Within DFT-HSE06, MgHgTe2 (space group P-4m2) is found to have a theoretical smallest direct gap of 1.393 eV.

K2PdSe2 (space group Immm) was studied in DFT (LDA), where its theoretical smallest direct gap equals 1.154 eV.

Within PBE0, MgGaSiN₃ (space group Cc) (biaxially strained by +1% in the (001) plane) is found to have a theoretical smallest direct gap of 5.649 eV.

Within SCAN0, ordered Si₀.₅Sn₀.₅ (space group Pmma) (biaxially strained by +3.6% in the (001) plane) is found to have a theoretical smallest direct gap of 0.823 eV.

Within DFT-PBEsol, Y₂Si₂O₇ (space group Fd-3m) (-0.5% strain applied along the [110] axis) is found to have a theoretical smallest direct gap of 5.039 eV.

CsKNaSb (space group P-3m1) (-3% strain applied along the [11-20] axis) was studied in DD-r2SCANH, where its theoretical smallest direct gap equals 1.381 eV.

Within optB88-vdW, SrAlInSnO6 (space group R3) (-1% biaxial strain in the (11-20) plane) is found to have a theoretical smallest direct gap of 3.014 eV.

ordered InP₀.₇₅As₀.₂₅ (space group Amm2) was studied in DFT-PBEsol, where its theoretical smallest direct gap equals 0.274 eV.

Within DFT-PBEsol, Ag₆Si₂O₇ (space group P2/c) (+1.5% strain applied along the [010] axis) is found to have a theoretical smallest direct gap of 0.499 eV.

Within HISS, NaCaTlGe (space group F-43m) (fixed NaCaTlSn cell) (remark: doubtful: the gap is so narrow that the bands may be crossed or inverted) is found to have a theoretical smallest direct gap of 0.210 eV.

Within r2SCAN50, OsTeSe (space group Pmn2₁) (fixed FeTeSe cell) is found to have a theoretical smallest direct gap of 3.722 eV.

YWN₃ (space group Cmcm) was studied in DFT-HSE06, where its theoretical smallest direct gap equals 2.572 eV.

Within optB88-vdW, Al₂Se₅ (space group C2/m) (uniaxial [010] strain of -3%, laterally clamped) is found to have a theoretical smallest direct gap of 1.634 eV.

GeH₄ (space group C2/c) (under an applied pressure of 2 GPa) was studied in PBE0, where its theoretical smallest direct gap equals 7.601 eV.

Within WC, ordered Mg₀.₅Cd₀.₅S₀.₅Te₀.₅ (space group P3m1) (+1% strain applied along the [0001] axis) is found to have a theoretical smallest direct gap of 0.514 eV.

kesterite Ag₂ZnSnTe₄ (biaxially strained by +2.25% in the (001) plane) was studied in GW (G0W0@HSE06), where its theoretical smallest direct gap equals 0.928 eV.

Bi₂Ge₂O₇ (space group C2/m) was studied in DFT-HSE06, where its theoretical smallest direct gap equals 3.172 eV and its median energy of the optical transitions equals 8.217 eV.

Within evGW0@r2SCAN, CSe₂ (space group Pna2₁) is found to have a theoretical smallest direct gap of 4.530 eV.

GeAs₂Te₄ (space group R-3m) ((0001) plane strained biaxially by +2.4%, remaining dimensions unchanged) was studied in GW (G0W0@r2SCAN) (remark: doubtful), where its theoretical smallest direct gap equals 0.495 eV.

Within HSE06+D3, SICl (space group P1) is found to have a theoretical smallest direct gap of 2.689 eV.

YCuO₃ (0 1 0) (space group Pbcm) (film thickness 12.1 Å) was studied in DFT-HSE06, where its theoretical smallest direct gap equals 2.472 eV.

InGa7Se5S3 (space group P3m1) (-3% biaxial strain in the (0001) plane) was studied in HSE06+D3, where its theoretical smallest direct gap equals 2.690 eV, its energy relative to the unstrained cell equals 18.77 meV/atom and its mean in-plane stress, positive in tension equals -4.141 GPa.

Sr₂Se₃ (space group I4₁md) (under an applied pressure of 1 GPa) was studied in DFT-HSE06, where its theoretical smallest direct gap equals 1.265 eV.

Zn2TiPbO6 (space group R3) was studied in DFT-HSE06, where its theoretical smallest direct gap equals 3.492 eV.

Ga₂BP₃ (space group P3m1) (biaxially strained by -0.75% in the (0001) plane) was studied in DFT-PBEsol, where its theoretical smallest direct gap equals 0.935 eV.

Within DFT-r2SCAN, Li3PO4 (space group I-42m) is found to have a theoretical smallest direct gap of 7.390 eV. In the lab, Li3PO4 (Pnma) shows an optical gap of 8.16 eV (single crystal, 293 K, optical absorption edge at K = 100 cm-1).

Within DD-RSH-CAM, paratellurite (TeO₂) (biaxially strained by +1% in the (001) plane) is found to have a theoretical smallest direct gap of 4.809 eV and a median energy of the optical transitions of 8.116 eV. As measured, unstrained TeO2 (alpha-TeO2 (paratellurite), P41212) has a smallest direct gap of 3.79 eV (powder, diffuse reflectance spectroscopy).

ordered Mg₀.₅Cd₀.₅S (space group P4/mmm) was studied in DFT-HSE06, where its theoretical smallest direct gap equals 2.503 eV.